Simulation summary

crystal & space group & method & result & lab value \\
\hline
2H epsilon-gallium selenide (GaSe) & - & r2SCAN+rVV10 & isochoric heat capacity (50 K) 15.8 J/(mol K); isochoric heat capacity (100 K) 31.8 J/(mol K); isochoric heat capacity (200 K) 43.6 J/(mol K); isochoric heat capacity (298 K) 46.8 J/(mol K); isochoric heat capacity (600 K) 49.2 J/(mol K); isochoric heat capacity (1000 K) 49.6 J/(mol K) & heat capacity = 47.9 J/(mol K) (calorimetry 60-300 K) \\
TiNbPd$_{14}$ & P4/mmm & r²SCAN & energy above hull 35 meV/atom; cohesive energy 4.61 eV/atom; states at Fermi level 0.90 per eV per atom; unenhanced Sommerfeld coefficient 34.1 mJ/(mol K²); density 11.28 g/cm³ & - \\
Ti$_{2}$Mn$_{3}$Al & P4/mmm & r²SCAN & cohesive energy 3.99 eV/atom; states at Fermi level 0.76 per eV per atom; unenhanced Sommerfeld coefficient 10.68 mJ/(mol K²); density 5.45 g/cm³ & - \\
TiGeO$_{4}$ & Cmmm & a learned potential, quasi-harmonic to first order, at constant pressure, on a structure that the potential relaxed and DFT didn't & heat capacity at constant pressure at 300 K by a learned potential 106.2 J/(mol K) & - \\